{"formula": "antiperovskite La3InN", "sg": "Pm-3m", "xc": "DFT (PBEsol)", "Poisson's ratio (Voigt–Reuss–Hill average)": 0.239, "longitudinal acoustic velocity (polycrystalline average) [km s⁻¹]": 4.367, "transverse acoustic velocity v_T in polycrystalline form [km s⁻¹]": 2.558, "θ_D from the mean sound velocity [K]": 285.1}
{"formula": "cubic Co7In", "sg": "Fm-3m", "xc": "DFT (PBEsol)", "remark": "doubtful: two programs disagree under PBEsol", "Poisson's ratio (Voigt–Reuss–Hill average)": 0.327}
{"formula": "cubic GeTe", "xc": "rev-vdW-DF2", "Poisson's ratio (Voigt–Reuss–Hill average)": 0.164, "observed": "GeTe (R3m): Poisson's ratio 0.27 (resonant ultrasound spectroscopy at room temperature)"}
{"formula": "cubic Zn4C", "sg": "Pm-3m", "xc": "vdW-DF-cx", "Poisson's ratio (Voigt–Reuss–Hill average)": 0.381}
{"formula": "cubic NaAg3HfS4", "sg": "P-43m", "xc": "DFT (PBEsol)", "Poisson's ratio (Voigt–Reuss–Hill average)": 0.341, "longitudinal acoustic velocity (polycrystalline average) [km s⁻¹]": 3.415, "transverse acoustic velocity v_T in polycrystalline form [km s⁻¹]": 1.678, "θ_D from the mean sound velocity [K]": 193.9, "hole effective mass (harmonic mean over directions) [m0]": 0.710}
{"formula": "cubic SrYAl4", "sg": "F-43m", "xc": "DFT (PBEsol)", "Poisson's ratio (Voigt–Reuss–Hill average)": 0.198, "longitudinal acoustic velocity (polycrystalline average) [km s⁻¹]": 6.017, "transverse acoustic velocity v_T in polycrystalline form [km s⁻¹]": 3.693, "θ_D from the mean sound velocity [K]": 438.6}
{"formula": "orthorhombic ordered AlAs0.75Sb0.25", "sg": "I2_12_12_1", "xc": "DFT (PBEsol)", "Poisson's ratio (Voigt–Reuss–Hill average)": 0.271, "estimated Vickers hardness (empirical correlation) [GPa]": 5.441, "longitudinal acoustic velocity (polycrystalline average) [km s⁻¹]": 5.442, "transverse acoustic velocity v_T in polycrystalline form [km s⁻¹]": 3.052, "θ_D from the mean sound velocity [K]": 348.7}
{"formula": "cubic Mo3Mg", "sg": "Pm-3n", "xc": "DFT (PBEsol)", "Poisson's ratio (Voigt–Reuss–Hill average)": 0.312, "longitudinal acoustic velocity (polycrystalline average) [km s⁻¹]": 6.182, "transverse acoustic velocity v_T in polycrystalline form [km s⁻¹]": 3.231, "θ_D from the mean sound velocity [K]": 431.6}
{"formula": "cubic CsKTe", "sg": "F-43m", "xc": "DFT (PBEsol)", "Poisson's ratio (Voigt–Reuss–Hill average)": 0.343, "longitudinal acoustic velocity (polycrystalline average) [km s⁻¹]": 2.394, "transverse acoustic velocity v_T in polycrystalline form [km s⁻¹]": 1.171, "θ_D from the mean sound velocity [K]": 105.8}